First-principles data

1. H6Li2Pt in No. 225, (111) surface plane, 3.8 Å thick: HSE06+BSE binding energy Eb of the lowest-energy direct exciton 1.854 eV, first bright exciton energy EX 3.750 eV
2. Ir3Ni5 in No. 65: r2SCAN + spin-orbit coupling MCA constant 4.14 MJ/m³, magnetocrystalline anisotropy energy 0.83 meV per magnetic atom, anisotropy field 33 T, dimensionless magnetic hardness (κ) 7.17, upper bound on (BH)_max 20 kJ/m³, spin magnetization 0.32 T
3. P4/nmm NaMgAs(101) on P-4m2 AlInP2(100) [zincblende (110)], fit 2: r2SCAN+rVV10 work of separation W_sep 0.693 J m⁻², d_min (film–substrate) 2.48 Å, interface dipole Δ -1.92 eV
4. FeMn5 in No. 8: MEAM (force field) lowest zone-center optical phonon frequency (negative if imaginary) 96.57 cm^-1
5. C12H12Br2CdN2 in No. 15: r2SCAN+rVV10 average volume of nitrogen atoms by Bader partitioning 14.1 Å3, average volume of hydrogen atoms by Bader partitioning 6.3 Å3, average volume of cadmium atoms by Bader partitioning 16.5 Å3, average volume of carbon atoms by Bader partitioning 10.0 Å3, average volume of bromine atoms by Bader partitioning 39.2 Å3
6. F12Hg3Na4Sr in No. 204: DFT-r2SCAN conduction-band density-of-states effective mass 0.70 m_0, effective density of states in the conduction band at room temperature 1.5e+19 cm⁻³, gap to the next-higher conduction band 1.77 eV, energy separation between the two highest valence bands 0.00 eV
7. Ba2In3Pd4Sn in No. 115, (100) surface plane, BaPd2InSn termination above BaPd2In2 and, on the other side, BaPd2In2 termination above BaPd2InSn: DFT-r2SCAN mean surface energy γ 0.77 J m⁻², mean direction-averaged surface stress (tensile positive) 0.7 N/m
8. Ag3AsO4 in C2/c: r2SCAN + spin-orbit coupling (remark: The undoped crystal's own electrons and holes change the coefficient by 10 μV/K or more up to 10¹⁹ per cm³ at 600 K and up to 10²⁰ at 900 K, and the second set's often at heavier doping and lower temperature too. Those values, of which some even have their sign reversed, hang on the gap, and on giving electrons and holes the same relaxation time. r2SCAN usually makes a gap too narrow. HSE06 gives these bands a gap of 1.28 eV) thermoelectric power of the undoped crystal along its lowest-resistivity direction at room temperature -407 uV/K, thermoelectric power of the undoped crystal along its lowest-resistivity direction at 600 K -250 uV/K, thermoelectric power of the undoped crystal along its lowest-resistivity direction at 900 K -204 uV/K, intrinsic thermopower along the second most conductive direction at room temperature -365 uV/K, intrinsic thermopower along the second most conductive direction at 600 K -228 uV/K, intrinsic thermopower along the second most conductive direction at 900 K -192 uV/K
9. Rb5Li3O4 in P-43m: DFT-HSE06 average volume per atom 21 Å3/atom
10. BaCa2Ge4 in No. 71: DFT-r2SCAN mean net atomic charge of Ba from Bader analysis 1.21 e, mean net atomic charge of Ca from Bader analysis 1.36 e, mean net atomic charge of Ge from Bader analysis -0.98 e
11. CsSrCo2Br8 in P-1: DFT-HSE06 calculated Eg (direct) 1.01 eV
12. GeMgO3 in No. 161: r2SCAN+rVV10 E_f -2.4 eV/atom [measured: GeMgO3 (phase not stated): formation enthalpy = -1208.3 kJ/mol (298 K)]
13. MgO6SnTe in No. 163: DFT-r2SCAN root mean square atomic displacement (Mg, ∥ c, 298 K) 0.083 Å, u_rms of Mg perpendicular to c at 298 K 0.061 Å, root mean square atomic displacement (Sn, ∥ c, 298 K) 0.052 Å, u_rms of Sn perpendicular to c at 298 K 0.053 Å, root mean square atomic displacement (Te, ∥ c, 298 K) 0.051 Å, u_rms of Te perpendicular to c at 298 K 0.047 Å
14. tetradymite-type Bi2Se2Te, +2.4% shear, axes [1-100] and [11-20]: HSE06+D3(BJ) (remark: without LO-TO splitting) highest-frequency Γ mode without LO–TO splitting 181 cm^-1 [measured: unstrained Bi2Se2Te (rhombohedral tetradymite-type, R-3m): highest zone-centre phonon = 159 cm⁻¹ (300 K, polarised micro-Raman)]
15. O6PdPr2Zn in No. 14: DFT-r2SCAN conduction-band density-of-states effective mass 2.9 m_0, effective density of states in the conduction band at room temperature 1.3e+20 cm⁻³, gap to the next-higher conduction band 0.00 eV, effective mass of a hole (m*h) 2.8 m_0, hole DOS effective mass 4.4 m_0, VB effective density of states at room temperature 2.3e+20 cm⁻³
16. Mo2O8Zr in No. 12, F-for-O substitution (FO), 4i site at (0.39, 0, 0.63): DFT-HSE06 (remark: further charges may be stable) PL FWHM (300 K, hole capture, initial charge 0) 0.82 eV
17. Nb2CSe2 in R-3m, started as C2/m: DFT-r2SCAN N(E) within ~0.2 eV of EF 0.215 states/eV per atom
18. AgBiBr6Cs2 double perovskite: HSEsol polycrystalline shear modulus G 9.55 GPa, isotropic Young's modulus 25.5 GPa, ν_iso 0.336, C11 44.5 GPa, C12 16.8 GPa, C13 16.8 GPa [measured: Young's modulus = 22.6 GPa, C11 = 44.5 GPa (by inelastic x-ray scattering, on a single crystal), C12 = 17.6 GPa (by inelastic x-ray scattering, on a single crystal)]
19. AgCu6La4S10 in No. 2: DFT-r2SCAN average volume per atom 20 Å3/atom
20. C5NbTa2Ti2 in No. 160: DFT-r2SCAN imaginary part of the interband dielectric function at 0.5 eV 78, imaginary part of the interband dielectric function at 0.75 eV 26, imaginary part of the interband dielectric function at 1 eV 16, imaginary part of the interband dielectric function at 1.25 eV 11, imaginary part of the interband dielectric function at 1.5 eV 9.7, imaginary part of the interband dielectric function at 2 eV 9.0
21. Co2MnSn in Fm-3m: DFT (LDA) lattice parameter a 5.836 Å [measured: a = 5.991 Å (D0_3)]
22. AgO6Sr2Tc in No. 14: DFT-r2SCAN density ρ 5.76 g cm⁻³, energy above the convex hull of competing phases 17 meV per atom, E_coh 5.01 eV/atom
23. Li3O6Rh2Sc in No. 12: DFT-r2SCAN stiffness coefficient c44 38.8 GPa, stiffness coefficient c55 67.4 GPa, stiffness coefficient c66 68.0 GPa, stiffness coefficient c15 5.1 GPa, stiffness coefficient c25 13.2 GPa, stiffness coefficient c35 17.5 GPa
24. MnTi4(PO4)6 in R-3: r2SCAN+U shifted to the HSE06 gap direct absorption edge (α = 1 μm⁻¹) 4.28 eV, calculated E_onset − Eg 0.17 eV, direct absorption edge (α = 10 μm⁻¹) 4.52 eV, absorption coefficient at 589 nm from direct transitions 0.00 per μm, maximum theoretical PV efficiency for a 0.5-micrometer-thick absorber (direct absorption only) 0.0 %
25. O3PdTe in No. 11: r2SCAN+rVV10 calculated minimum vertical band gap in the presence of SOC 1.08 eV
26. AlRu2Ti in No. 123: DFT-r2SCAN mean net atomic charge of Ru from Bader analysis -1.70 e, mean net atomic charge of Ti from Bader analysis 1.47 e, mean net atomic charge of Al from Bader analysis 1.92 e
27. B2NiW2 in No. 71: DFT-r2SCAN energy below which phonons contribute half of the electrical resistivity at 77 K 19 meV
28. MgS4SnTl2 in No. 121: r2SCAN+rVV10 effective mass of holes in the a–b plane 0.42 m_0, hole eff. mass (c direction) 3.3 m_0
29. CaCs3Np3S8 in No. 166: DFT-HSE06 calculated Eg (direct) 0.88 eV
30. PbSe5Sr4 in No. 87, in the Sr4PbS5 lattice: DFT-r2SCAN (remark: without LO-TO splitting) highest-frequency Γ mode without LO–TO splitting 185 cm^-1
31. cubic BAs in F-43m: ensemble Monte Carlo (on r2SCAN's valleys corrected by HSE06) (remark: with couplings borrowed from higher states) electron drift velocity at 100 kV/cm 1.01 10⁷ cm/s
32. InPS4 in No. 82, p-type transport: r2SCAN + spin-orbit coupling thermoelectric power at 600 K and a carrier density of 1e+18 cm⁻³ 677 uV/K, thermoelectric power at 600 K and a carrier density of 1e+19 cm⁻³ 479 uV/K, thermoelectric power at 600 K and a carrier density of 1e+20 cm⁻³ 288 uV/K, thermoelectric power at 600 K and a carrier density of 1e+21 cm⁻³ 135 uV/K